When CoTe5 (P2/m) is calculated with BEEF-vdW (remark: doubtful), the lowest optical phonon at the zone centre (negative if imaginary) is -31.98 cm⁻¹. When AlZn2Nb (P4/mmm, no. 123) is calculated with HSE06, the lowest optical phonon at the zone centre (negative if imaginary) is 165.2 cm⁻¹. We ran EAM (force field) on gamma′-Co3Ta (+1.6% biaxial strain in the (111) plane) and found that its lowest optical phonon at the zone centre (negative if imaginary) is 146.4 cm⁻¹. We ran r2SCAN on Ta2Zr3 (Fmmm) (on the lattice of Ta2Nb3) and found that its lowest optical phonon at the zone centre (negative if imaginary) is 13.65 cm⁻¹. We ran MACE-MPA-0 (machine-learned potential) on ordered Al0.5In0.5GaS2Se (P1, no. 1) (+0.8% uniaxial strain along [010]) and found that its lowest optical phonon at the zone centre (negative if imaginary) is 31.75 cm⁻¹. We ran PET-MAD-S 1.6 (machine-learned potential) on AlZr3C (Pm-3m, no. 221) and found that its lowest optical phonon at the zone centre (negative if imaginary) is 182.4 cm⁻¹. We ran r2SCAN+D3(BJ) on ordered SrGa0.5Al0.5 (R3m, no. 160) (remark: doubtful: differences from other cells or methods may come from unequal k-meshes, smearings or other settings) and found that its lowest optical phonon at the zone centre (negative if imaginary) is 76.11 cm⁻¹. When YCaC4 (Cmmm, no. 65) (+3% uniaxial strain along [001], other dimensions held) is calculated with HSE06, the lowest optical phonon at the zone centre (negative if imaginary) is 97.56 cm⁻¹. When HgCu2GeSe2Te2 (Fmm2, no. 42) (+0.8% biaxial strain in the (010) plane) is calculated with PET-OMAD-S (machine-learned potential), the lowest optical phonon at the zone centre (negative if imaginary) is 29.11 cm⁻¹. We ran HSE06 on NbTiLa2Ge2 (P-4m2, no. 115) (+2% biaxial strain in the (001) plane) and found that its lowest optical phonon at the zone centre (negative if imaginary) is 80.50 cm⁻¹. In the lab, unstrained Ge3N4 (Fd-3m) shows a refractive index of 2.4 (Brillouin scattering combined with laser ultrasonics). When β-Ge3N4 (P63/m, no. 176) (+1.2% shear strain between [1-100] and [11-20]) is calculated with PBEsol, the lowest optical phonon at the zone centre (negative if imaginary) is 104.9 cm⁻¹, the mean electronic relative permittivity is 5.186 and the long-wavelength refractive index (mean over directions) is 2.277. When GaAlIn2N3Sb (Cm, no. 8) (on the lattice of In2AlGaN3As) is calculated with PET-MAD-S 1.6 (machine-learned potential), the lowest optical phonon at the zone centre (negative if imaginary) is 53.17 cm⁻¹.